{"formula": "LaMgNi8B2", "sg": "P6/mmm", "xc": "DFT (r2SCAN)", "real part of the dielectric constant at a wavelength of 633 nm": -6.9, "ε″(633 nm)": 26}
{"formula": "Li₂CdSiS₄", "sg": "I-42m, no. 121", "xc": "r2SCAN+rVV10", "density [g cm⁻³]": 3.10, "formation energy ΔE_cp relative to the most competing phases [meV/atom]": 147, "atomisation energy per atom [eV atom⁻¹]": 3.70, "experiment": "Li2CdSiS4 (orthorhombic, Pmn21): density = 2.88 g/cm³ (X-ray density)"}
{"formula": "Mg₄GeS₆", "sg": "Cc, no. 9", "xc": "hybrid DFT (HSE06)", "calculated bandgap [eV]": 3.18}
{"formula": "TlInO₂ (thallium indium oxide)", "sg": "Ima2, no. 46", "xc": "DFT (r2SCAN)", "cell volume per atom [Å³ per atom]": 18.6}
{"formula": "antifluorite Rh₂As", "xc": "G0W0 from r2SCAN", "τ_e at 2 eV (G₀W₀) [fs]": 11.3, "inelastic mean free path of electrons at 2 eV from one-shot GW [nm]": 7.1, "inelastic mean free path of electrons at 5 eV from one-shot GW [nm]": 2.2, "hot-hole lifetime at 2 eV (G0W0) [fs]": 5.4, "hot-hole inelastic mean free path λ_h at 2 eV from one-shot GW [nm]": 1.6}
{"formula": "Rh₂GaAl₈ intermetallic", "sg": "C2/m, no. 12", "xc": "DFT (r2SCAN)", "single-crystal elastic constant C44 [GPa]": 65.3, "single-crystal elastic constant C55 [GPa]": 76.2, "single-crystal elastic constant C66 [GPa]": 59.8, "single-crystal elastic constant C15 [GPa]": 9.4, "single-crystal elastic constant C25 [GPa]": -8.7, "single-crystal elastic constant C35 [GPa]": 1.9}
{"formula": "InCrF₄ (indium chromium fluoride)", "sg": "C2/c, no. 15", "case": "T = 300 K", "xc": "r2SCAN+U", "median group velocity of heat-carrying phonons along the direction of lowest thermal conductivity [km/s]": 1.7, "median lifetime of the phonons responsible for heat conduction along the hardest heat-flow direction [ps]": 2.4}
{"formula": "C3H9ClN2O2", "sg": "P21", "xc": "r2SCAN+rVV10", "single-crystal elastic constant C46 [GPa]": 1.4}
{"formula": "amorphous Ti-Ge-Al-O (cation ratio Ti:Ge:Al = 49:34:17)", "xc": "r2SCAN+rVV10", "remark": "a learned potential made the glass", "density [g cm⁻³]": 3.86}
{"formula": "Ag₈CrSn₃Te₄S₈(111) slab", "sg": "Fmm2, no. 42", "xc": "r2SCAN+rVV10", "remark": "perhaps lowered by a distortion", "surface energy σ [J m-2]": 0.49}
{"formula": "Ca₂GeS₃", "sg": "Immm, no. 71", "xc": "DFT (r2SCAN)", "absolute value of the nuclear quadrupole coupling constant of germanium [MHz]": 4.32, "highest ν_NQR(Ge) [MHz]": 0.698}
{"formula": "B2 ScAg", "xc": "hybrid DFT (HSE06)", "ΔE_f [eV atom⁻¹]": -0.26, "experiment": "formation enthalpy = -52.5 kJ/mol, or -0.272 eV/atom"}